Crystal  Symmetry  System  Method  Result  experiment
SnCs4F6  Cm, No. 8  -  r2SCAN+rVV10  density 4.78 g cm⁻³; cohesive energy E_c 3.91 eV per atom  -
InTa5Hf2  P4/mmm, No. 123  -  DFT (r2SCAN)  average volume per atom 19 Å³ per atom  -
LiCs2F3  Cmcm, No. 63  -  DFT (r2SCAN)  magnetization M 0.0 Bohr magnetons per atom  -
AgCuIn2  P-3m1  -  WC  average DOS within approximately ±0.2 eV of the Fermi level 0.423 states/eV per atom; Fermi-surface average of v_F 10.43 10⁵ m/s  -
ZnBa2O2I2  C2/m, No. 12  -  r2SCAN+rVV10  ΔE_f -2.2 eV per atom  -
FeBC  P63mc  +1% biaxial strain in the (11-20) plane, other dimensions held  PET-OMat-S (machine-learned potential)  energy difference ΔE with respect to the unstrained lattice 1.996 meV per atom; ⟨σ_∥⟩ (tension positive) 4.192 GPa  -
V5CrO10  P-1, No. 2  -  r2SCAN+U  density 4.74 g cm⁻³  -
Co4Mn3Ti  Im-3m, No. 229  transition: Curie  PBE force theorem, mean field  mean-field T_C from force-theorem exchange parameters 1333 K  -
hexagonal diamond Si  P63/mmc  -  DFT (PBE)  average volume per atom 20 Å³ per atom  Si (Fd-3m): volume 20.02 Å³/atom (diffraction)
wurtzite AlSb  P63mc  -  DFT (PBE)  computed energy gap 0.9 eV  AlSb (F-43m): band gap 1.6 eV (300 K)
AlBAs2  P3m1, No. 156  -  GLLB-SC  m_h* (harmonic average over directions) 0.270 mₑ  -
LiNbRhIn  F-43m  -  evGW0  computed energy gap 0.9 eV  -
w-BN  P63mc, No. 186  +4.5% shear, axes [1-100] and [0001]  PET-OMAD-S (machine-learned potential)  energy difference ΔE with respect to the unstrained lattice 11.40 meV per atom; shear stress τ 13.77 GPa  -
θ-Al2Cu  I4/mcm, No. 140  -  DFT (r2SCAN)  average volume per atom 14 Å³ per atom  volume 14.96 Å³/atom (diffraction)
Ga2BaGe2  I4/mmm, No. 139  -  isotropic Eliashberg theory in PBEsol  superconducting critical temperature T_c from the isotropic Eliashberg equations 0.8 K  -
defect chalcopyrite Ga2ZnS4  -  -  BLYP+D3(BJ)  CBM effective mass 0.24 mₑ  -